Calculated properties

a learned potential, quasi-harmonic to first order, at constant pressure, on a structure that the potential relaxed and DFT didn't run on tetragonal boron nitride (BN) [P42/mnm, no. 136] finished: constant-pressure heat capacity at room temperature from a machine-learning potential = 18.8 J/(mol K) [lab value: BN (P63/mmc): heat capacity 19.7 J/(mol K) (298.15 K, evaluated compilation)]
DFT (r2SCAN) run on Mn4ZnGeN2 [P-6m2] finished: hull distance = 58 meV atom⁻¹, E_coh per atom = 3.83 eV per atom, electronic DOS g(EF) = 0.41 per eV per atom, bare Sommerfeld coefficient = 7.84 mJ/(mol K²), mass density = 6.55 g/cm^3
DFT (r2SCAN) run on hexagonal CaCuP [P-6m2, no. 187] finished: hull distance = 33 meV atom⁻¹, E_coh per atom = 4.08 eV per atom, electronic DOS g(EF) = 0.28 per eV per atom, bare Sommerfeld coefficient = 1.98 mJ/(mol K²), mass density = 4.02 g/cm^3
DFT (r2SCAN) run on tetragonal LaZn2Ga2 [I4/mmm, no. 139] finished: hull distance = 38 meV atom⁻¹, E_coh per atom = 3.06 eV per atom, electronic DOS g(EF) = 0.32 per eV per atom, bare Sommerfeld coefficient = 3.75 mJ/(mol K²), mass density = 6.96 g/cm^3